Computed values

Q: What does r2SCAN give for AgAlGeS4 in #82 (T/K = 600)?
A: The upper cut-off frequency enclosing 50% of the integrated spectral thermal conductivity κ(ω) is 28 cm-1 and the upper cut-off frequency enclosing 90% of the integrated spectral thermal conductivity κ(ω) is 103 cm-1.

Q: What does r²SCAN+rVV10 with HSE06 band edges give for a Li3As (0001) [P63/mmc]/CdSe (0001)A [P63mc] heterostructure?
A: The valence band lineup (Li3As measured from CdSe) is 1.16 eV and the conduction band lineup (Li3As measured from CdSe) is 0.78 eV.

Task: estimate the r2SCAN result for intermetallic CaCu2Zn2 in #139.
Answer: average atomic basin volume of calcium from Bader analysis 13.9 Å^3, average atomic basin volume of copper from Bader analysis 19.0 Å^3 and average atomic basin volume of zinc from Bader analysis 17.2 Å^3

Q: What does r2SCAN give for NdZnB5O10 in #14?
A: The electron band mass is 0.79 m₀.

Q: What does r2SCAN give for K2W2O7 in P21/c?
A: The theoretical direct gap Eg^dir is 3.47 eV.

When Ba2YInSe5 (Cmc21) is measured, a = 4.252, b = 18.74, c = 13.271 Å (153 K, diffraction, on the paper's own axes).
Task: estimate the revPBE result for Ba2YInSe5 (barium yttrium indium selenide) in #36.
Answer: a-axis lattice constant 4.336 Å, cell parameter along the b axis 19.445 Å and lattice constant c 13.639 Å

Task: estimate the SOGGA11 result for Cu2WS5 in C2/m (remark: doubtful: it includes the strain energy of another functional's geometry).
Answer: heat of formation 0.0 eV/atom

Task: estimate the r²SCAN+rVV10 result for CaZnBr4 in Cmcm.
Answer: Zn quadrupolar coupling constant CQ (absolute value) 14.7 MHz and Zn NQR frequency ν_NQR (highest line) 4.35 MHz

Q: What does r2SCAN give for KHoP4O12 in #15 (T/K = 600)?
A: The κph is 1.0 W m-1 K-1, the isotopically pure lattice thermal conductivity is 1.0 W m-1 K-1, the phonon thermal conductivity κph in grains of size 100 nm is 1.0 W m-1 K-1, the thermal diffusivity due to phonons is 0.38 mm²/s, the constant-volume heat capacity is 2.73 MJ/(m³ K) and the heat-capacity-weighted mean anharmonic linewidth relative to frequency (%) is 7.8.

Q: What does r²SCAN shifted to the HSE06 gap give for Ba2SrIn2O6 (barium strontium indium oxide) in #139?
A: The RI (long-wavelength limit) is 1.97, the optical permittivity ε_opt is 3.88, the RI at 589 nm is 2.04, the long-wavelength refractive-index anisotropy is 0.032, the birefringence (λ = 589 nm) is 0.042 and the direct-transition absorption onset at α = 1 × 10⁴ cm⁻¹ is 3.05 eV.

Q: What does r²SCAN+rVV10 give for NaBa3US6 (sodium barium uranium sulfide) in #167?
A: The net magnetization is 0.0 μ_B/atom.

Task: estimate the r²SCAN+rVV10 result for Au (111) [Fm-3m] on RbLaS2 (10-14) [R-3m], fit 2.
Answer: shortest film–substrate distance 2.54 Å and interface dipole barrier 1.90 eV

Task: estimate the r²SCAN+rVV10 result for BiSb2Te4 in #166.
Answer: electronic density of states at the Fermi level N(EF) 0.49 per eV per atom

Q: What does r2SCAN give for intermetallic Y2PdGa (110) in #123 (7.4 Å thick film) (remark: doubtful)?
A: The density of states N(E) averaged over approximately EF ± 0.2 eV is 0.855 states/eV per atom.

Task: estimate the r²SCAN+rVV10 with HSE06 band edges result for Si on Ga's site in GaAl2Sb3 in Cc.
Answer: 0–0 transition energy for hole capture starting from charge state -1 1.21 eV

Q: What does r²SCAN with HSE06 band edges give for a selenium-site vacancy in BaAgSeF in #129?
A: The zero-phonon transition energy for electron capture by the q = +1 defect is 1.58 eV, the structural relaxation energy after a defect of charge +1 captures an electron is 0.56 eV, the average vibrational quantum for electron capture by a centre of charge +1 is 16 meV, the S (Huang–Rhys, lower bound) for e⁻ capture at q = +1 is 35.8, the classical barrier for nonradiative electron capture in the +1 charge state is 0.47 eV and the peak photon energy emitted if electron capture by the +1 charge state is radiative is 1.03 eV.

Q: What does r2SCAN give for the (10-10) surface of FeCo3Ga2 in P-3m1 (ending in FeCo2Ga over Co2Ga2)?
A: The surface energy is 2.3 J m⁻².

Q: What does r2SCAN give for intermetallic Y7Pt3 in #186?
A: The average net Bader charge per Y atom is 1.20 e and the average net Bader charge per Pt atom is -2.81 e.

Q: What does HSE06 give for cadmium incorporated on the silver sublattice in intermetallic Pt3Ag in #139 (1 of 8 replaced)?
A: The substitution energy E_sub is -1.1 eV.

Q: What does r2SCAN give for a (100) slab of Sr4Ir6O19 (strontium iridium oxide) in #197 (terminated by 2 O, with IrO2 beneath)?
A: The m_loc of the uppermost Ir sites is 0.22 μ_B.

Task: estimate the r2SCAN result for a neutral Al vacancy (next to 11 Al and 1 Cu) in CuAl7 in P1 (32-atom cell, Cu-rich).
Answer: E_f 0.6 eV

Task: estimate the TASK result for LuMgNO in #123 (+2% (110) biaxial strain).
Answer: theoretical minimum direct band gap 1.838 eV

Task: estimate the r²SCAN+SOC result for zirconium incorporated on the titanium sublattice (14-fold site) in intermetallic Ti10Sn7 in #162 (1 of 20 replaced).
Answer: substitution energy E_sub -0.1 eV

Task: estimate the r2SCAN result for HfRuP in P-62m.
Answer: absorptive part of the interband relative permittivity at 3 eV 18 and absorptive part of the interband relative permittivity at 5 eV 10